| crystal | symmetry | system | method | remark | result | measured |
|---|---|---|---|---|---|---|
| c-sodium tetraselenophosphate | - | (110) face, terminated by a half-occupied layer of Na over Se | DFT-r2SCAN | - | outer atoms move out from slab middle (Na) -0.56 Å | - |
| In2S3 (indium sulfide) | C2/m | - | DFT-r2SCAN | - | volume 23.2 Å³ per atom | In2S3 (R-3c): volume 21.83 Å³/atom (diffraction) |
| BaAgAuGa2 | Imm2 | - | PET-OMat-S (machine-learned potential) | - | shear modulus (Hill average) 14.46 GPa; Young's modulus (Hill average) 39.73 GPa; Poisson's ratio (Hill average) 0.374; longitudinal speed of sound in a polycrystal 2.994 km/s; transverse speed of sound in a polycrystal 1.344 km/s; elastic Debye temperature 156.2 K | - |
| Rb2CaZn2SeS3 | Cm | - | DFT-PBEsol | - | shear modulus (Hill average) 18.80 GPa; Young's modulus (Hill average) 47.06 GPa; highest zone-centre vibration of the computed cell 321.5 cm⁻¹; energy of mixing from Rb2CaZn2Se4 and Rb2CaZn2S4 in the C2/m structure -0.960 meV/atom; Poisson's ratio (Hill average) 0.251; longitudinal speed of sound in a polycrystal 3.851 km/s | - |
| TaNi4Au | F-43m | - | DFT-r2SCAN | - | reflectance (450 nm) 54 %; reflectance (550 nm) 52 %; reflectance (633 nm) 64 %; reflectance (650 nm) 65 % | - |
| Tm(OH)2Cl | Pnma | - | DFT-HSE06 | 4f levels left out | calculated least direct gap 6.31 eV | - |
| PtAuIn4 | P4/mmm | - | DFT-r2SCAN | - | electrons per atom (filled shells, In 5p) 2.0; band centre from the Fermi level (filled shells, In 5p) -3.58 eV | - |
| Ga2Al2PSb3 | P3m1 | - | PET-MAD-S 1.6 (machine-learned potential) | - | formation energy -0.29 eV per atom | - |
| Zn28.6Mg10Ga5.3In3.8O52.3 glass | - | - | r²SCAN with HSE06's shift | a learned potential made the glass | refractive index at 633 nm 1.955 | - |
| Co2Pt2Cu3 | I4mm | - | DFT-PBEsol | - | formation energy 0.01 eV per atom | - |
| Ir3Te2Se4 | C2/m | - | DFT-r2SCAN | - | permittivity at 633 nm (ε1) 14; permittivity at 633 nm (ε2) 12 | - |
| Sc2Nb4Sn3C3 | C2/c | - | DFT-r2SCAN | - | mean Bader charge (Sc) 1.56 e; mean Bader charge (Nb) 1.28 e; mean Bader charge (Sn) -0.79 e; mean Bader charge (C) -1.95 e | - |
| Ba4AgAsI2 | P2/m | - | r²SCAN+rVV10 | - | calculated band gap with spin-orbit coupling 0.00 eV | - |
| Co4Al | I4/m | - | DFT-r2SCAN | - | resistivity times mean free path along worst axis 10.9 ×10⁻¹⁶ Ω m²; spin polarisation of current 76 % | - |
| ZnAlPS | R3m | holes | r²SCAN + SOC | - | Seebeck coefficient at 300 K (doping 1e+18 per cm³) 534 μV/K; Seebeck coefficient at 300 K (doping 1e+19 per cm³) 340 μV/K; Seebeck coefficient at 300 K (doping 1e+20 per cm³) 165 μV/K; Seebeck coefficient at 300 K (doping 1e+21 per cm³) 48 μV/K | - |
| La4N2Te3 | Pnma | evaluated at temperature T = 300 K | r²SCAN+rVV10 | - | median free path (heat carriers) 20 nm; median speed (heat carriers) 1.9 km/s; median lifetime (heat carriers) 10 ps | - |
| Si(001) with a LaIr2 overlayer | - | - | DFT-r2SCAN | - | interface energy 0.02 J/m² | - |
| Ca2RhAs2 | C2/m | - | DFT-r2SCAN | - | unscreened plasma energy of free electrons 2.29 eV; least unscreened plasma energy over polarisations 1.45 eV; lowest plasmon 15.01 eV; sunlight absorbed by an opaque piece 56 %; daylight through a 10 nm film 42 %; width of hyperbolic range 0.00 eV | - |
| MgHfPt2 | P4/mmm | - | DFT-r2SCAN | - | formation energy -1.02 eV per atom | - |
| HoAs(100)/Y2SiO5(10-1) | - | - | r²SCAN+rVV10 | - | shortest distance across 2.21 Å; interface dipole 1.06 eV | - |
| BaPtP6 | C2/m | - | vdW-DF | without LO-TO splitting | highest zone-center phonon frequency 445 cm⁻¹ | - |
| rutile-type iridium oxide | - | - | DFT-PBEsol | - | lowest optical phonon at the zone centre (negative if imaginary) 177.2 cm⁻¹ | - |
| CuAu3F9 | C2221 | - | DFT-HSE06 | - | calculated least direct gap 1.95 eV; calculated band gap with spin-orbit coupling 1.94 eV | - |
| Cs2PdBr2F4 | I4/mmm | - | DFT-HSE06 | - | calculated least direct gap 1.76 eV; calculated band gap with spin-orbit coupling 1.57 eV; calculated least direct gap with spin-orbit coupling 1.64 eV | - |